DFT results

crystal  space group  case  theory  volume [Å³/atom]  measured
L12 TmIn3  -  -  rev-vdW-DF2  24.0  volume = 23.72 Å³/atom (diffraction)
RbK2TlBr4 (rubidium potassium thallium bromide)  #10  -  PBEsol  36.4  -
C24H20O4  P21/c  -  r²SCAN+D3(BJ)  9.0  volume = 9.59 Å³/atom (270 K, diffraction)
CaV2(PO4)2  C2/c  -  r²SCAN+U  12.3  -
Zr2Co2BiSb  P-4m2  1 + 1 superlattice  PBEsol  18.7  -
TlHf4S8  R-3m  -  r²SCAN+rVV10  26.5  -
SrCu2In2  I4/mmm  -  HSEsol  21.7  -
AgSe (silver selenide)  #15  -  r2SCAN  22.5  -
Cu-Zn-Al compound Cu14ZnAl  #38  -  r2SCAN  11.7  -
La-Zn-In-Al compound LaZn2InAl  #119  -  r2SCAN  21.1  -
L12 ZrRh3  Pm-3m  -  LDA  14.6  volume = 14.68 Å³/atom (diffraction)
half-Heusler MgCuSb  #216  -  HISS  19.8  volume = 19.55 Å³/atom (diffraction)
Cs2MgI2Cl2  I4/mmm  -2.25% uniaxial strain along [100]  LDA  33.3  -
CuGaTe4Cl4  #14  -  r²SCAN+rVV10  29.0  -
CaAg2S2 (calcium silver sulfide)  #141  -  r²SCAN+rVV10  21.1  -
triclinic CuWO4  #2  -  LDA  10.6  volume = 11.02 Å³/atom (diffraction)